DFT results

[DFT-LDA] LaRhSiN (P4/nmm): calculated E_gap = 0.00 eV
[HSE06 hybrid DFT] WMo3Te6Se2 (P3m1): calculated E_gap = 0.41 eV
[DFT-LDA] vaesite (nickel disulfide): calculated E_gap = 0.00 eV [measured: band gap 0.5 eV (cubic pyrite, optical spectroscopy)]
[HSE06 hybrid DFT] zinc-blende CdTe (F-43m): calculated E_gap = 1.49 eV [measured: band gap 1.47 eV (zinc blende, 298 K)]
[HSE06 hybrid DFT] ZrHI3 (Ima2): calculated E_gap = 2.74 eV
[HSE06 hybrid DFT] CaYZn4 (Immm), (100) surface plane, t_film = 8.8 Å: calculated E_gap = 0.00 eV
[DFT-LDA] NbVI6 (P-31m): calculated E_gap = 0.00 eV
[HSE03] CuCo5 (Cmmm), +2.25% biaxial strain in the (100) plane, other dimensions held: calculated E_gap = 0.00 eV
[optB86b-vdW] Ti3O5(OH)2 (C2/m): calculated E_gap = 3.11 eV [measured: Ti3O5(OH)2 (layered trititanate, C2/m): band gap 3.65 eV (nanostructure, UV-vis diffuse reflectance)]
[HSE12s] HfTaGa (P4/nmm): calculated E_gap = 0.00 eV
[HSE06 hybrid DFT] AgCu2Cl6 (P-1): calculated E_gap = 1.10 eV
[r2SCAN+rVV10] Rb2AuTaTe4 (Fddd): calculated E_gap = 1.02 eV